At the r2SCAN+U level, ScInW2O8 (P-3m1, #164) shows an electron mass (in the ab plane) of 0.99 m_e and an electron mass (along c) of 7.9 m_e.
At the r2SCAN level, Ga2InAsSb2 (Imm2) (+4.5% uniaxial strain along [001], other dimensions held) shows a lowest optical phonon at the zone centre (negative if imaginary) of 49.24 cm⁻¹.
At the r2SCAN level, Ca2CuP (Amm2, #38) shows a nearest neighbours (Cu–P) of 2.44 Å and a nearest neighbours (Ca–Cu) of 2.95 Å.
According to PBEsol, SnPbTe2 (R-3m, #166) has a lowest optical phonon at the zone centre (negative if imaginary) of 36.84 cm⁻¹, a mean lattice thermal conductivity at 300 K of 1.895 W/(m K), a lattice thermal conductivity along the c axis at 300 K of 1.965 W/(m K) and a mean lattice thermal conductivity at 300 K with a single isotope of each element of 1.905 W/(m K). In experiments on Pb0.5Sn0.5Te (alloy, Fm-3m), the thermal conductivity is 0.77 W/(m K) (295 K, less the electrons' part).
According to r2SCAN+D4, boron subphosphide (B6P) (R-3m, #166) has a longitudinal speed of sound of 13.6 km/s, a transverse speed of sound of 8.84 km/s and a Debye temperature of 1405 K. Measurements on B6P (R-3m) find a Debye temperature of 1160 K (boron carbide type, from elastic constants, sound velocities).
According to r2SCAN, Ba2CaAu3Sn4 (P-4m2, #115) has a shear modulus of 18.5 GPa, a Young's modulus of 49.9 GPa, a Poisson ratio of 0.35, a density of 8.13 g/cm³ and a hydrostatic bulk modulus of 53.9 GPa.
At the r2SCAN level, Zr6Rh7Al16 (Fm-3m) shows a density of 6.11 g/cm³, a hydrostatic bulk modulus of 155 GPa and a longitudinal sound speed of 6.38 km/s.
According to r2SCAN, Ba3P6O6N8 (0001) (P-3, #147) (half a layer of Ba termination above Ba and 3 O) has a tensile surface stress averaged over directions of 0.7 N/m.